Comparing methods with experiment: heat capacity at 300 K

Ta4AlC3 MAX phase: calculated: r²SCAN 157.6 J/(K mol Ta4AlC3) | measured: 185 J/(mol K) (heat capacity, β, ceramic, 298 K)
karrooite (MgTi2O5) (Cmcm): calculated: r²SCAN 148 J/(K mol MgTi2O5); r²SCAN, quasi-harmonic to first order, at constant pressure, with the electrons' part, if any 148 J/(K mol MgTi2O5) | measured: 147 J/(mol K) (heat capacity, 298.15 K); 146.65 J/(mol K) (heat capacity, 298 K); 146.86 J/(mol K) (heat capacity, 298 K, low-temperature calorimetry)
D022 TiAl3: calculated: r²SCAN 89.12 J/(K mol TiAl3); PBEsol, quasi-harmonic to first order, at constant pressure 90 J/(K mol TiAl3); PBEsol 89.92 J/(K mol TiAl3); a learned potential, quasi-harmonic to first order, at constant pressure, on a structure that the potential relaxed and DFT didn't 89.2 J/(K mol TiAl3); PET-OMAD-S (machine-learned potential) 89.96 J/(K mol TiAl3) | measured: 90.48 J/(mol K) (heat capacity, powder, 298.15 K, adiabatic calorimetry); 98.38 J/(mol K) (heat capacity, 298 K)
antifluorite Rb2O (Fm-3m): calculated: PBE 78.84 J/(K mol Rb2O); PBEsol 77.19 J/(K mol Rb2O) | measured: 74 J/(mol K) (heat capacity, 298.15 K)
andalusite (Al2SiO5): calculated: r²SCAN, quasi-harmonic to first order, at constant pressure, with the electrons' part, if any 124 J/(K mol Al2SiO5) | measured: 122.7 J/(mol K) (heat capacity, andalusite, single crystal, 298 K); 122.44 J/(mol K) (heat capacity, andalusite, 298 K); 122.6 J/(mol K) (heat capacity, andalusite, 298 K, smoothed by fit to calorimetric data)
zinc-blende InSb: calculated: PBEsol 48.5 J/(K mol InSb); r²SCAN 48.52 J/(K mol InSb); r²SCAN+rVV10 48.4 J/(K mol InSb); PET-OMAD-S (machine-learned potential) 48.34 J/(K mol InSb) | measured: 49 J/(mol K) (heat capacity, 273 K); 49.6 J/(mol K) (heat capacity, 300 K, listed as cv); 49.2 J/(mol K) (heat capacity, zincblende, 300 K); 49.4 J/(mol K) (heat capacity, sphalerite, 298.2 K)
wolframite-type MgWO4 (P2/c): calculated: PBEsol 109.7 J/(K mol MgWO4); r²SCAN+U, quasi-harmonic to first order, at constant pressure, with the electrons' part, if any 109.2 J/(K mol MgWO4); r²SCAN 109.2 J/(K mol MgWO4); PET-OMAD-S (machine-learned potential) 110.3 J/(K mol MgWO4) | measured: 26.14 cal/(mol K) (heat capacity, 298 K)
antifluorite Rb2Se: calculated: PBEsol 76.47 J/(K mol Rb2Se); PET-OMAD-S (machine-learned potential) 75.48 J/(K mol Rb2Se) | measured: 74.7 J/(mol K) (heat capacity, powder, 298.15 K, from fit to data at 310-800 K, differential scanning calorimetry)